Calculated properties

We ran HSE06+D3(BJ) on Hg₄At₃Br₅ in Cm, no. 8 and found that its calculated E_g is 2.26 eV.

When a Mn substitutional on Nb in D022 niobium trialuminide (1 out of 9) is calculated with HSE06, the ΔE_sub is 2.10 eV.

When BaH₄I₂O₁₀·2H₂O in C2/c, no. 15 is calculated with r²SCAN, the hydrostatic pressure coefficient of the energy gap is 44.1 meV/GPa, the calculated slope of E_g versus the natural logarithm of volume is -1.90 eV, the calculated a_V (lowest direct gap) is -1.94 eV and the bulk modulus is 42.9 GPa.

When ScCu₂In in P6₃/mmc, no. 194 is calculated with r²SCAN, the absolute value of eQV_zz/h at the copper nucleus is 15.1 MHz, the highest Cu NQR frequency is 7.56 MHz, the In-site V_zz is -4.74 ×10²¹ V/m², the EFG asymmetry (In) is 0.00, the absolute value of eQV_zz/h at the indium nucleus is 88.4 MHz and the highest In NQR frequency is 14.7 MHz.

We ran LDA on RbPb₂Br₅ in I4/mcm, no. 140 and found that its cell length a is 8.212 Å and its lattice constant c is 13.958 Å. When it is measured, a = 8.445, c = 14.593 Å (tetragonal (NH4)Pb2Br5 type, 300 K, synchrotron X-ray powder diffraction).

When YRhCu₂ in I4/mmm, no. 139 is calculated with r²SCAN, the absolute value of eQV_zz/h at the copper nucleus is 3.36 MHz and the highest Cu NQR frequency is 1.68 MHz.

We ran r2SCAN+rVV10 with HSE06 band edges on a film of Ni₃B(010) (Pnma) on Sr₂ZnN₂(001) (I4/mmm) (remark: this method failed a lab check: a barrier's change between two metals on one substrate) and found that its electron injection barrier is 0.587 eV and its hole injection barrier is 1.03 eV.

We ran r2SCAN+SOC on mobile holes (h⁺) in HfSnS₃ in Pnma, no. 62 (remark: The undoped crystal's own electrons and holes change the coefficient by 10 μV/K or more up to 10¹⁸ per cm³ at 900 K, and the second set's often at heavier doping and lower temperature too. Those values hang on the gap, and on giving electrons and holes the same relaxation time. r2SCAN usually makes a gap too narrow. HSE06 gives these bands a gap of 1.67 eV) and found that its Seebeck coefficient at 300 K and a carrier concentration of 1e+18 cm⁻³ is 501 μV K⁻¹, its Seebeck coefficient at 300 K and a carrier concentration of 1e+19 cm⁻³ is 305 μV K⁻¹, its Seebeck coefficient at 300 K and a carrier concentration of 1e+20 cm⁻³ is 128 μV K⁻¹ and its Seebeck coefficient at 300 K and a carrier concentration of 1e+21 cm⁻³ is 30 μV K⁻¹.

We ran HSE06 on an Au substitutional on Ta in TaO glass (atomic ratio Ta:O = 28.6:71.4) (remark: this method failed its lab check; a learned potential made the glass) and found that its standard deviation of the (0/-1) charge transition level above the VBM across sites is 0.43 eV, its standard deviation of the (-1/-2) charge transition level above the VBM across sites is 0.27 eV, its standard deviation of the (-2/-3) charge transition level above the VBM across sites is 0.42 eV, its standard deviation of the (-3/-4) charge transition level above the VBM across sites is 0.29 eV, its standard deviation of the (0/-2) charge transition level above the VBM across sites is 0.25 eV and its standard deviation of the (-2/-4) charge transition level above the VBM across sites is 0.29 eV.

We ran r2SCAN+U on Fe₂O(PO₄) in C2/c, no. 15 and found that its square root of the a-axis mean-square displacement of O at 298 K is 0.085 Å, its root mean square displacement (RMSD) of O along the crystallographic b axis at 298 K is 0.085 Å and its rms displacement of O along c at 298 K is 0.096 Å.

We ran r2SCAN+rVV10 on RbK₂InSb₂ in Ibam, no. 72 and found that its per-atom electron population of the occupied Rb(4p) states is 6.0, its centre of gravity of the occupied Rb 4p states with respect to the top of the valence band is -12.08 eV, its per-atom electron population of the occupied K(3p) states is 6.0, its centre of gravity of the occupied K 3p states with respect to the top of the valence band is -14.70 eV, its per-atom electron population of the occupied In(5s) states is 1.1 and its centre of gravity of the occupied In 5s states with respect to the top of the valence band is -5.25 eV.

When TlCoHfS₃ in P2₁/m, no. 11 is calculated with r²SCAN, the average Bader charge of Tl is 0.68 e, the average Bader charge of Co is 0.56 e, the average Bader charge of Hf is 2.15 e and the average Bader charge of S is -1.13 e.

We ran r2SCAN with HSE06 band edges on a Cl substitutional on O in silicon oxide phosphate (Si₅O(PO₄)₆) in R3̄, no. 148 (Wyckoff position 18f (0.06, 0.21, 0.96), at the chemical potential limit most favorable to the defect) (remark: further charges may be stable) and found that its defect formation energy at the valence band maximum (q = +1) is -1.54 eV, its defect formation energy at the valence band maximum (q = 0) is 3.67 eV and its defect formation energy at the valence band maximum (q = -1) is 7.17 eV.

When Nb₂CSe₂ in R3̄m, no. 166 is calculated with r2SCAN+rVV10, the mean imaginary part of the interband dielectric function from 800 to 2500 nm is 21.

We ran r2SCAN+rVV10 on C₁₅H₁₈ClNO in P2₁, no. 4 and found that its average QTAIM atomic volume of C is 9.5 Å³, its average QTAIM atomic volume of H is 6.5 Å³, its average QTAIM atomic volume of O is 17.4 Å³, its average QTAIM atomic volume of N is 11.0 Å³ and its average QTAIM atomic volume of Cl is 30.6 Å³.

We ran HSE06 on K2MgRh2O6 in R-3 and found that its calculated E_g is 1.21 eV.

We ran r2SCAN with HSE06 band edges on Zn on Be's site in Zn2BeO3 in Imm2 (in the growth that favours it most) and found that its defect formation energy E^f for a mid-gap Fermi level is -0.01 eV.

We ran r2SCAN+rVV10 on C₇H₉NO₂S in P1, no. 1 and found that its energy above the hull (EAH) is 191 meV atom⁻¹, its cohesive energy is 4.68 eV atom⁻¹ and its mass per unit volume is 1.52 g/cc.

We ran SG4 on HfZr3C4 in I4/mmm and found that its mean atomic volume is 12.6 A^3/atom.

When BTGS (Ba₃Ga₃TaSi₂O₁₄) in P321, no. 150 is calculated with r²SCAN, the max. phonon frequency is 1033 1/cm, the maximum longitudinal phonon frequency at the Gamma point is 1028 1/cm, the phonon band center is 385 1/cm, the Debye temperature from the mean phonon frequency is 739 K, the largest phonon band gap is 95 1/cm and the energy of zero-point lattice vibrations is 71.7 meV atom⁻¹.

When PbAg₂IrF₈ in P2/m, no. 10 is calculated with HSE06, the largest local magnetic moment (spin contribution) is 0.805 μB.

When Fm-3m ErAs(100) on C2/m As2Te3(100) is calculated with r2SCAN+rVV10 (remark: this method failed a lab check: work of separation), the interfacial work of separation is 0.42 J/m².

When Li₂BaGeTeSe₃ in Cm, no. 8 is calculated with r2SCAN+rVV10, the shortest Ge–Se bond length is 2.36 Å, the shortest Ge–Te bond length is 2.57 Å, the shortest Li–Se bond length is 2.57 Å and the shortest Ba–Se bond length is 3.34 Å.

When Ag₂CuGeS₄ in I4̄, no. 82 is calculated with r²SCAN, the average QTAIM atomic volume of Ag is 21.0 Å³, the average QTAIM atomic volume of Cu is 13.4 Å³, the average QTAIM atomic volume of Ge is 13.3 Å³ and the average QTAIM atomic volume of S is 24.3 Å³.

When Cu(111) on KCl(001) (rock salt structure) is calculated with r2SCAN+rVV10 (remark: this method failed a lab check: a work of adhesion's change between two substrates), the interfacial work of separation is 0.39 J/m², the work of adhesion W_ad (at most 2γ_metal) is 0.39 J/m² and the wetting angle θ is 142 degrees.

We ran r2SCAN+rVV10 with HSE06 band edges on a Nd substitutional on Cd in MgCdTeSe in R3m, no. 160 (remark: further charges may be stable; 4f levels left out) and found that its (+/−) transition level above the valence band is 1.72 eV and its (+/−) transition level below the conduction band is 0.11 eV.

We ran HSE06 on Fe₂PoBr₈ in C2/m, no. 12 and found that its calculated E_g is 2.14 eV.

We ran r2SCAN+SOC on orthorhombic zirconium(IV) nitride and found that its Seebeck coefficient along a at zero doping and T = 900 K is 829 μV K⁻¹, its S_b (undoped, 900 K) is -296 μV K⁻¹ and its Seebeck coefficient along c at zero doping and T = 900 K is 221 μV K⁻¹.

When scandium vanadate (ScVO₄) in C2/m, no. 12 is calculated with r²SCAN, the CBM effective mass is 1.90 mₑ.

When Li₃CeSb₂ in P3̄m1, no. 164 (absolute temperature 300 K) is calculated with r²SCAN, the intragrain lattice thermal conductivity along a for a grain size of 100 nm is 3.5 W m-1 K-1, the lattice thermal conductivity along the b axis within a single 100 nm grain is 3.5 W m-1 K-1 and the phonon thermal conductivity in the c direction inside one 100 nm grain is 2.5 W m-1 K-1.

We ran r2SCAN+rVV10 and r2SCAN on KB5O6(OH)4·2H2O in Aea2 (remark: signs depend on the cell's orientation) and found that its piezoelectric constant d15 is -1.4 pC/N, its piezoelectric constant d24 is -7.6 pC/N, its piezoelectric constant d31 is -0.5 pC/N, its piezoelectric constant d32 is -5.1 pC/N and its piezoelectric constant d33 is 6.1 pC/N.

We ran r2SCAN+SOC on skippenite (Bi2TeSe2) in R-3m (remark: The undoped crystal's own electrons and holes change the coefficient by 10 μV/K or more up to 10¹⁹ per cm³ at 300 K, up to 10²⁰ at 600 K and up to 10²⁰ at 900 K, and the second set's often at heavier doping and lower temperature too. Those values, of which some even have their sign reversed, hang on the gap, and on giving electrons and holes the same relaxation time. r2SCAN usually makes a gap too narrow. HSE06 gives these bands a gap of 0.19 eV) and found that its undoped electrical conductivity over relaxation time along the a axis at 300 K is 0.33 ×10¹⁸ per Ω m s, its undoped electrical conductivity over relaxation time along the a axis at 600 K is 2.1 ×10¹⁸ per Ω m s, its undoped electrical conductivity over relaxation time along the a axis at 900 K is 5.1 ×10¹⁸ per Ω m s, its intrinsic c-axis conductivity per unit relaxation time (σ_c/τ) at T = 300 K is 0.037 ×10¹⁸ per Ω m s, its intrinsic c-axis conductivity per unit relaxation time (σ_c/τ) at T = 600 K is 0.28 ×10¹⁸ per Ω m s and its intrinsic c-axis conductivity per unit relaxation time (σ_c/τ) at T = 900 K is 0.85 ×10¹⁸ per Ω m s.